zavaritskite (BiOF) [P4/nmm]; r²SCAN; incompressibility 101 GPa
Ir$_{2}$TaGe$_{2}$ [No. 58]; r²SCAN; incompressibility 225 GPa
Zr$_{5}$Ge$_{2}$ [No. 15]; r²SCAN; incompressibility 114 GPa
CoPtMo [No. 11]; GGA-PBEsol; incompressibility 284 GPa
Y2NiMnO6 [P21/c]; r²SCAN+U; incompressibility 194 GPa
Cu(OH)F [P21/c]; r²SCAN+rVV10; incompressibility 83 GPa
GaNi$_{3}$Ba$_{2}$ [No. 25]; PET-OMat-S (machine-learned potential); incompressibility 48 GPa
zinc blende GaN; r²SCAN+rVV10; incompressibility 200 GPa; vs measured: GaN (hexagonal, P63mc): bulk modulus 210 GPa (Voigt average of measured single-crystal stiffnesses)
Ru$_{2}$SrBa$_{3}$O$_{9}$ [No. 15]; r²SCAN; incompressibility 95 GPa
Sn$_{2}$Au$_{3}$Sr [No. 12]; PET-MAD-S 1.6 (machine-learned potential); incompressibility 55 GPa
Sn$_{4}$AuAgNi$_{4}$Pd$_{2}$ [No. 71]; GGA-PBEsol; incompressibility 128 GPa
Y2CuZn3 [Pmm2]; r²SCAN; incompressibility 76 GPa
Ag$_{2}$KCs$_{3}$As$_{2}$ [No. 6]; GGA-PBEsol; incompressibility 19 GPa
SrSn2Te3 [P-3m1]; r²SCAN+rVV10; incompressibility 42 GPa
IrCa$_{2}$O$_{4}$ [No. 139]; GGA-PBEsol; incompressibility 163 GPa
Y2PTe [R-3m]; r²SCAN+rVV10; incompressibility 79 GPa
MgF$_{2}$ [No. 60]; r²SCAN; incompressibility 102 GPa; vs measured: bulk modulus 69 GPa (α-PbO2 type)
Ir$_{2}$Si [No. 225]; GGA-PBEsol; incompressibility 278 GPa
CoPtTe4 [P2/m]; r²SCAN+rVV10; incompressibility 56 GPa
C7H13EuN2O12 [P-1]; r²SCAN+rVV10; incompressibility 33 GPa
BiCdSrK$_{2}$Sb [No. 24]; SevenNet-l3i5 (machine-learned potential); incompressibility 16 GPa
BeDyCsTe$_{3}$ [No. 63]; r²SCAN+rVV10; incompressibility 24 GPa
monticellite (CaMgSiO4) [Pnma]; r²SCAN; incompressibility 111 GPa; vs measured: bulk modulus 113 GPa (monticellite, 300 K)
Zn$_{4}$Pt$_{5}$Mn [No. 123]; r²SCAN; incompressibility 194 GPa
AgAl [No. 187], 1/1 superlattice; PET-MAD-S 1.6 (machine-learned potential); incompressibility 92 GPa
Co$_{4}$FeHf [No. 216]; r²SCAN; incompressibility 190 GPa
inverse spinel SnZn$_{2}$O$_{4}$ [No. 91]; r²SCAN; incompressibility 164 GPa; vs measured: SnZn2O4 (inverse cubic spinel, Fd-3m): bulk modulus 150 GPa (300 K, high-pressure synchrotron powder XRD)
Bi$_{6}$Y$_{5}$Ca [No. 12]; r²SCAN+rVV10; incompressibility 56 GPa
Zr3GaO [Cmcm]; r²SCAN; incompressibility 153 GPa
GaMgAg$_{2}$S$_{4}$ [No. 82]; r²SCAN; incompressibility 63 GPa
K$_{2}$P$_{2}$O$_{5}$F$_{2}$ [No. 15]; r²SCAN; incompressibility 20 GPa
MoBiO$_{4}$ [No. 63]; r²SCAN+rVV10; incompressibility 139 GPa